Simulation summary

revPBE+D3 run on calcite-type MgCO3 finished: bulk elastic modulus = 103 GPa; vs experiment: bulk modulus 108 GPa (calcite-type rhombohedral, 300 K, powder XRD in diamond-anvil cell)
r2SCAN run on Ba2RhPdGe [P4/nmm] finished: bulk elastic modulus = 41 GPa
r2SCAN run on Ca4PI5 [C2/m] finished: bulk elastic modulus = 20 GPa
r2SCAN run on CuMoHf2 [P4/mmm, tetragonal] finished: bulk elastic modulus = 142 GPa
r2SCAN+rVV10 run on C14H24Cl2N4O10 [P-1, triclinic] finished: bulk elastic modulus = 20 GPa
r2SCAN run on Rh5Ni2 [I4/mmm, tetragonal] finished: bulk elastic modulus = 251 GPa
PBEsol run on Fe2MnNb3 [P4/mmm, tetragonal] finished: bulk elastic modulus = 225 GPa
r2SCAN run on BeSiSb2 [I-42d, tetragonal] finished: bulk elastic modulus = 62 GPa
r2SCAN+rVV10 run on AuRb5Cl4 [I4/mmm, tetragonal] finished: bulk elastic modulus = 17 GPa
r2SCAN run on Zr6NbZn5 [Immm] finished: bulk elastic modulus = 112 GPa
r2SCAN+U run on RuTi2O6 [P4_2/mnm, tetragonal] finished: bulk elastic modulus = 244 GPa
r2SCAN run on Ba3Nb2O18P4 [P-1, triclinic] finished: bulk elastic modulus = 54 GPa
r2SCAN run on Nb2SrRbO6 [P4/mmm, tetragonal] finished: bulk elastic modulus = 193 GPa
r2SCAN run on Y2Rh3IrGa4 [P-4m2] finished: bulk elastic modulus = 140 GPa
r2SCAN run on Zn2YLaAs2O2 [P4mm, tetragonal] finished: bulk elastic modulus = 78 GPa
r2SCAN+U run on Fe2ZnF6 [P4_2/mnm, tetragonal] finished: bulk elastic modulus = 113 GPa